Computed values

## B19 VPt, uniaxial strain ε = -0.8% along [010]
PBEsol results
mean atomic volume: 13.7 Å³/atom
experiment: unstrained VPt (P4/mmm): volume = 14.08 Å³/atom (diffraction)

## NiIrPt (P4mm)
r2SCAN results
mean atomic volume: 13.5 Å³/atom

## Cu3ClI2 (Imm2, no. 44)
r2SCAN results
mean atomic volume: 24.5 Å³/atom

## Al6GaP3As4 (R3m, no. 160)
HSE06 results
mean atomic volume: 21.9 Å³/atom

## RbBaUO4 (I4mm, no. 107)
r2SCAN+U results
mean atomic volume: 18.8 Å³/atom

## chalcopyrite ZnSiP2 (I-42d, no. 122), ε_biax = +1.5% in the (001) plane
SOGGA11 results
mean atomic volume: 19.2 Å³/atom

## SrAl2Te4 (I422, no. 97), ε_biax = -0.75% in the (001) plane
r2SCAN results
mean atomic volume: 33.5 Å³/atom

## cubic antiperovskite Ca3SbN, non-spin-polarized
r2SCAN results
mean atomic volume: 22.8 Å³/atom
experiment: Ca3SbN (Pm-3m): volume = 22.87 Å³/atom (diffraction)

## Mn5Fe2Pd7 (P4/mmm, no. 123)
PET-OMat-S (machine-learned potential) results
remark: not the ground state
mean atomic volume: 14.9 Å³/atom

## Ti3N (R-3c, no. 167)
r2SCAN results
mean atomic volume: 13.8 Å³/atom

## Ni2AgAu (P2/m, no. 10)
MS-PBEl results
mean atomic volume: 14.2 Å³/atom

## Al4As3Sb (Pmm2)
PET-OMAD-S+D3(BJ) (machine-learned potential) results
mean atomic volume: 23.6 Å³/atom

## Mg17PdAl11 (Cm, no. 8)
r2SCAN results
mean atomic volume: 19.4 Å³/atom

## Nd2AuZnSi2 (P-6m2, no. 187), under 6 GPa
r2SCAN results
mean atomic volume: 21.0 Å³/atom

## La2Mo2C3 (C2/m, no. 12)
r2SCAN results
mean atomic volume: 16.5 Å³/atom

## Ni2CuIn (P4/mmm, no. 123)
SevenNet-l3i5 (machine-learned potential) results
mean atomic volume: 13.4 Å³/atom

## Ba2IrPd3Sb4 (P-4m2, no. 115)
r2SCAN results
mean atomic volume: 24.3 Å³/atom

## In3Ga5Sb5As3 (Pmm2, no. 25), ε_biax = +1.5% in the (100) plane
r2SCAN results
mean atomic volume: 29.4 Å³/atom

## Sb2O3 (Pccn, no. 56)
optB88-vdW results
mean atomic volume: 16.7 Å³/atom
experiment: volume = 16.56 Å³/atom (diffraction)

## V2W3N5 (P-6m2, no. 187)
PBEsol results
mean atomic volume: 9.4 Å³/atom

## Ba2Pd7 (R-3m, no. 166)
r2SCAN results
mean atomic volume: 20.1 Å³/atom

## Mg2CdZn2S5 (I-4m2, no. 119), ε_biax = +3% in the (001) plane
PBEsol results
mean atomic volume: 21.9 Å³/atom

## Zr2PdSi2 (P4/mbm)
PBEsol results
mean atomic volume: 16.6 Å³/atom

## SrIr3Ge7 (R-3c)
r2SCAN results
mean atomic volume: 17.3 Å³/atom

## TaNbCo (P4/nbm, no. 125)
r2SCAN results
mean atomic volume: 15.4 Å³/atom

## Hg3Zn5S6Te2 (P3m1, no. 156)
PBEsol results
mean atomic volume: 23.6 Å³/atom

## beta-Na2S2 (P63/mmc)
r2SCAN+D4 results
mean atomic volume: 21.7 Å³/atom
experiment: Na2S2 (R-3m): volume = 26.23 Å³/atom (diffraction)

## double perovskite Sr2AlTaO6 (Fm-3m, no. 225), under 5 GPa
PBEsol results
mean atomic volume: 11.5 Å³/atom

## YGaAl2N4 (Pmm2, no. 25), uniaxial strain ε = +1.2% along [010]
MACE-MPA-0+D3(BJ) (machine-learned potential) results
mean atomic volume: 12.4 Å³/atom

## chalcocyanite (CuSO4)
PBE0 results
mean atomic volume: 11.6 Å³/atom
experiment: volume = 11.30 Å³/atom (diffraction)

## SrSn(PO4)2 (C2/m, no. 12)
r2SCAN+rVV10 results
mean atomic volume: 13.1 Å³/atom
experiment: SrSn(PO4)2 (C2/c): volume = 13.23 Å³/atom (293 K, diffraction)

## Y2B2O4SeS (Cm, no. 8)
SevenNet-0 (machine-learned potential) results
mean atomic volume: 19.5 Å³/atom